First-principles data

alpha-GeSe (space group Pnma) was studied in rev-vdW-DF2, where its mean atomic volume equals 23.1 Å³ per atom. In the lab, it shows a volume of 22.91 Å³/atom (diffraction).
Within DFT (r2SCAN), BeCa2SiS (space group #166) is found to have a mean atomic volume of 20.6 Å³ per atom.
Within optB86b-vdW, 2H-tungsten sulfoselenide (space group #186) is found to have a magnetization M of 0.00 μB per atom.
RhCs3ClF5 (space group #11) was studied in the Bethe-Salpeter equation (on r²SCAN's bands), where its singlet–triplet energy gap ΔE_ST equals 559.7 meV, its BSE-calculated electron–hole binding energy of the lowest-lying spin-singlet exciton equals 3.794 eV and its energy spacing from the lowest singlet exciton (S_1) to the first nondark one equals 3130 meV.
Within r²SCAN+rVV10, (C6H2O2Cl2)(Cl2) (space group #2) is found to have a density of 2.00 g/cm^3, a decomposition energy ΔE_d (compound minus competing phases) of 309 meV atom⁻¹ and an atomisation energy per atom of 4.65 eV atom⁻¹.
Within hybrid DFT (HSE06), NbRbOCl4 (space group #5) is found to have a computed minimum direct band gap of 3.76 eV.
Within PBEsol+DMFT at 600 K, GaCr5 (space group #12) (double counting: following, kelvin: 600) is found to have a magnetic-ion contribution to the states at the poorer edge of the DMFT gap (0 if there is no gap or a wide band sets it) of 0.0 %.
calcite calcium carbonate was studied in DFT (PBE), where its computed smallest direct gap equals 5.140 eV.
AlGaSb2 (space group #166) was studied in DFT-LDA, where its lowest optical phonon frequency at Γ (imaginary shown as negative) equals 79.40 cm⁻¹.
Within DFT (PBE), Ni3Sc2Ge (space group #194) is found to have a mean atomic volume of 14.4 Å³ per atom.
AuAg (space group #123) was studied in WC, where its density of states N(E) averaged over approximately E_F ± 0.4 eV equals 0.262 states/eV per atom.
Within DFT (r2SCAN), PdCuBa2O4 (space group #11) is found to have a density of 6.24 g/cm^3, a decomposition energy ΔE_d (compound minus competing phases) of 30 meV atom⁻¹ and an atomisation energy per atom of 4.74 eV atom⁻¹.
Within DFT-LDA, CoFeMn(11-20) surface (space group #156) (4.8 Å thick layer) (remark: doubtful) is found to have a density of states N(E) averaged over approximately E_F ± 0.2 eV of 1.745 states/eV per atom.
Within r²SCANh, cotunnite-type titania is found to have a computed electronic band gap of 3.14 eV. In the lab, TiO2 (tetragonal) shows a band gap of 3.1 eV.
A freestanding sheet of VTaO5 (space group #11) (N = 2 layers) was studied in MACE-MPA-0+D3(BJ) (machine-learned potential), where its cleaving energy equals 0.36 J/m2.
Within DFT (r2SCAN), TlMg (space group #166) is found to have a magnetization M of 0.00 μB per atom.
Within DFT (r2SCAN), TiHfBa2O6 (space group #225) is found to have a magnetization M of 0.00 μB per atom.
The Sb_Ge defect in ilmenite-type zinc metagermanate (1-in-8 replacement) was studied in mBJ, where its computed width of the largest electronic gap close to E_F equals 3.588 eV and its computed HOMO-LUMO energy gap ΔE_HL equals 0.000 eV.
Ga2AlIn3P6 (space group #157) was studied in r²SCAN+D3(BJ), where its lowest optical phonon frequency at Γ (imaginary shown as negative) equals 67.43 cm⁻¹.
The (100) surface of PdNiGe2 (space group Pmn21) (3.6 Å film) was studied in DFT (PBEsol), where its work function Φ equals 4.86 eV.
BaNa2P4O12 (space group #125) was studied in DD-r²SCANH with spin-orbit coupling, where its bandgap difference (lowest direct − fundamental, DD-r2SCANH) equals 0.00 eV.
SnGeSeTe (space group Pmc21) (-2% biaxial strain in the (100) plane) was studied in r²SCAN+rVV10, where its reciprocal of the direction-averaged inverse hole effective mass equals 0.262 m0, its E_strained − E_unstrained equals 3.772 meV atom⁻¹ and its avg. in-plane stress (+ = tension) equals -1.077 GPa.
Mg5Te3O12 (space group #1) was studied in hybrid DFT (HSE06), where its computed minimum direct band gap equals 4.79 eV.
Cs2Li2Br3Cl (space group P4mm) was studied in DFT (PBEsol), where its electron effective mass equals 0.36 m0.
Within PET-OMat-S (machine-learned potential), cubic strontium fluoride ((001) in-plane biaxial strain of -1.2%) is found to have a directionally averaged lattice thermal conductivity κ_L at 300 K of 7.585 W m-1 K-1, a lattice thermal conductivity perpendicular to the c axis at 300 K of 7.283 W m-1 K-1, a lattice thermal conductivity parallel to c (300 K) of 8.189 W m-1 K-1 and a directionally averaged lattice thermal conductivity at 300 K without isotope scattering of 7.595 W m-1 K-1. When SrF2 (Fm-3m) is measured, the thermal conductivity is 8 W/(m K) (undoped). When unstrained SrF2 (Fm-3m) is measured, the thermal conductivity is 0.1 W/(cm K).
Within DFT (PBEsol), HfTi2 (space group P6/mmm) is found to have a formation enthalpy of -0.01 eV atom⁻¹.
Within DFT (r2SCAN), CdAg4Pt4 (space group #139) is found to have a formation enthalpy of -0.08 eV atom⁻¹.
Within DFT (r2SCAN), OsFe2NaO6 (space group #146) is found to have a maximum on-site magnetic moment of 3.72 Bohr magnetons, a net magnetization of 0.77 T and an energy gain of the FM state over the most stable alternative spin configuration of 56 meV per magnetic atom.
Mn2SCl2 (space group #164) was studied in r²SCAN+rVV10, where its density equals 3.48 g/cm^3 and its atomisation energy per atom equals 3.96 eV atom⁻¹.
Within r²SCAN, from the optical spectrum, YPd2Tl (space group Fm-3m) is found to have a Drude plasma frequency of 6.08 eV.
hcp hafnium (space group #194) (at a pressure of 2 GPa) was studied in DFT (PBEsol), where its dilatation ΔV/V equals -1.699 %.
Within DFT (PBEsol), Pb3ScS4 (space group #221) is found to have a shear modulus (VRH average) of 27.77 GPa, a VRH Young's modulus of 73.04 GPa, a highest Γ-point phonon frequency of the simulation cell of 186.7 cm⁻¹, a Poisson's ratio from the Hill-averaged bulk and shear moduli of 0.315, a longitudinal wave speed c_L in a polycrystal of 3.854 km/s and a polycrystalline transverse sound velocity of 2.003 km/s.